DFT results

## Heusler Cu2HfAl (Fm-3m, No. 225)
r2SCAN meta-GGA results
volume per atom: 14.6 Å3/atom

## Au1 Cl6 Cu1 K2 (P2_1, No. 4)
r2SCAN+rVV10 results
volume per atom: 24.6 Å3/atom

## rock-salt LaSe (Fm-3m)
PET-OMat-S (machine-learned potential) results
volume per atom: 28.4 Å3/atom
experimental value: volume = 27.60 Å³/atom (diffraction)

## Cs2PbSn (Pmmn)
r2SCAN meta-GGA results
volume per atom: 50.3 Å3/atom

## Al2 As2 Ga1 P1 (I-4m2, No. 119)
r2SCAN meta-GGA results
volume per atom: 22.1 Å3/atom

## barium thorium oxide (Imma, No. 74)
r2SCANh results
volume per atom: 18.3 Å3/atom
experimental value: BaThO3 (Pm-3m): volume = 17.98 Å³/atom (diffraction)

## Al2 Cu3 La1 O6 (C2/m, No. 12)
r2SCAN meta-GGA results
volume per atom: 12.1 Å3/atom

## B1 Cl2 Hf2 (P-3m1, No. 164)
HSE06+D3 results
volume per atom: 18.0 Å3/atom